Computed values

compound, space group, case, method, remark, result, observed
Na3SiS3, P21/c, -, r²SCAN, -, electron effective mass 0.55 m_e, -
SnSe2, C2/m, -, r2SCAN+rVV10, -, volume 27.4 Å³/atom, SnSe2 (P-3m1): volume = 25.74 Å³/atom (diffraction)
TiCo4Zn3, No. 139, -, r²SCAN, -, largest spin moment within a sphere 1.32 μB; best other order less best altermagnet -29 meV per magnetic atom, -
FrAlGe, No. 129, "Si-for-Ge substitution, 1 in 8", PET-MAD-S 1.6 (machine-learned potential), doubtful: it relaxed to a cell whose proportions differ from the given one's by over 8%, substitution energy 0.37 eV, -
"Pnma CaSnO3(010) on Fd-3m Si(100), fit 3", -, -, r2SCAN+rVV10, -, work of separation 2.16 J/m²; shortest distance across 1.65 Å; interface dipole -1.01 eV, -
Pb3WO6, No. 225, at 1.5 GPa, r²SCAN, -, lattice constant a 8.572 Å; density 9.504 g/cm³; mean distance to the nearest neighbour 2.185 Å; shortest distance from Pb to its first shell of neighbours 2.372 Å; longest distance from Pb to its first shell of neighbours 3.039 Å; change in volume -1.208 %, -
L12 TaIr3, No. 221, -, PET-MAD-S 1.6 (machine-learned potential), -, volume 14.9 Å³/atom, volume = 14.67 Å³/atom (diffraction)
TlCr3O8, No. 147, -, HSE, -, calculated band gap 3.04 eV, -
α-quartz silica, No. 154, N-Mg pair (N_{O}–Mg_{Si}), HSE, Mg_Si–N_O(-3) may not be converged; Mg_Si–N_O can rearrange into a lower defect, net spin moment (charge -3) 0 μB, -
InGa2N3, Cmc21, -, r²SCAN, -, formation energy -0.46 eV/atom, -
Sr2ZnSnO5, No. 36, -, HSE, -, calculated least direct gap 3.46 eV; calculated band gap with spin-orbit coupling 3.46 eV; calculated least direct gap with spin-orbit coupling 3.46 eV, -
SiCl3, No. 12, -, r2SCAN+rVV10, -, energy above hull 26 meV/atom; cohesive energy 3.57 eV/atom; density 1.98 g/cm³, -
Zn2WMoN4, No. 187, -, r²SCAN, -, volume 9.8 Å³/atom, -
CaScPuO6, P-31c, -, r2SCAN+U, -, field gradient Vzz (Ca) 0.20 ×10²¹ V/m²; field gradient's asymmetry (Ca) 0.00; quadrupole coupling size (Ca) 0.202 MHz; highest NQR line (Ca) 0.043 MHz; field gradient Vzz (Sc) 2.35 ×10²¹ V/m²; field gradient's asymmetry (Sc) 0.00, -
ScZr2Si2, No. 127, -, r²SCAN, -, quadrupole coupling size (Zr) 18.0 MHz; highest NQR line (Zr) 5.36 MHz; field gradient Vzz (Si) 2.20 ×10²¹ V/m²; field gradient's asymmetry (Si) 0.13, -
MgMnTe2, No. 115, -, r2SCAN+rVV10 and PBEsol+U, signs depend on the cell's orientation, piezoelectric strain coefficient (d15) -6.5 pC/N; piezoelectric strain coefficient (d31) -2.3 pC/N, -
Sr6As3F, No. 36, -, r2SCAN+rVV10, -, states at the Fermi level per eV per atom of its element (Sr 4d) 0.37; states at the Fermi level per eV per atom of its element (As 4s) 0.021; states at the Fermi level per eV per atom of its element (As 4p) 0.14; states at the Fermi level per eV per atom of its element (F 2p) 0.030, -
Ca2AgAu3Ga4, No. 115, -, r²SCAN, -, states at the Fermi level 0.39 per eV per atom, -
Na5ReO6, No. 12, -, r²SCAN, -, "electrons per atom (filled shells, Re 5d) 3.8; band centre from the valence band top (filled shells, Re 5d) -4.42 eV; electrons per atom (filled shells, O 2p) 5.0; band centre from the valence band top (filled shells, O 2p) -1.65 eV", -
RbSbCl2F2, No. 13, -, r2SCAN+rVV10 shifted to the HSE06 gap, -, onset of direct absorption at 1 per μm 4.84 eV; calculated onset above band gap 0.28 eV; onset of direct absorption at 10 per μm 5.07 eV; direct absorption at 589 nm 0.00 per μm; efficiency of an ideal solar cell 0.5 μm thick by direct absorption 0.0 %, -
monolayer h-BN on a Pb(100) electrode, -, -, r2SCAN+rVV10 with HSE06 band edges, -, electron barrier 2.573 eV; hole barrier 3.048 eV, -
SrZrCu4Al2, P-6m2, -, r²SCAN, -, bulk modulus 76 GPa, -
SmCrTeO6, No. 163, -, r2SCAN+U, -, nearest neighbours (Te–O) 1.93 Å; nearest neighbours (Cr–O) 1.99 Å; nearest neighbours (Sm–O) 2.36 Å, -
ordered Hf0.875Zr0.125O2, No. 119, mobile holes (h⁺), r2SCAN+SOC, -, highest power factor over relaxation time (300 K) 49 ×10¹⁰ W/(m K² s); highest power factor over relaxation time (600 K) 77 ×10¹⁰ W/(m K² s); highest power factor over relaxation time (900 K) 88 ×10¹⁰ W/(m K² s), -
molybdenum oxytetrachloride, No. 79, -, r2SCAN+rVV10, -, volume 22.8 Å³/atom, -
dichlorodifluoromethane, No. 43, -, HSE06+D3(BJ), without LO-TO splitting, highest zone-center phonon 1177 cm-1, -
NaZnZr2F11, C2/m, electrons, HSE06+SOC, "The electrons are so heavy that they may hop rather than move in bands, which the calculation assumes", highest power factor over relaxation time (300 K) 17 ×10¹⁰ W/(m K² s); highest power factor over relaxation time (600 K) 17 ×10¹⁰ W/(m K² s); highest power factor over relaxation time (900 K) 14 ×10¹⁰ W/(m K² s), -
RhInBi, F-43m, -, r²SCAN, -, bulk modulus 99 GPa, -
ordered Hg0.5Zn0.5Se, No. 122, Se-site vacancy, r2SCAN+rVV10 with HSE06 band edges, -, transition level above valence band (+2/0) 0.50 eV; transition level below conduction band (+2/0) 0.50 eV, -
"In0.3125Ga0.6875As0.9375Sb0.0625–Al0.875Ga0.125As0.625Sb0.375 heterointerface, pseudomorphic on In0.625Ga0.375P(001)", -, -, HSE06+SOC, -, electron barrier from the first layer into the second 0.540 eV; hole barrier from the first layer into the second 0.084 eV; calculated first layer's gap 0.749 eV; calculated second layer's gap 1.373 eV, -
ZnAsP, No. 24, -, r2SCAN+SOC, -, hole mass (harmonic mean over directions) 0.242 m_e, -
Cd2HgZnTe4, Pm, -, Stillinger-Weber (force field), -, volume 32.4 Å³/atom, -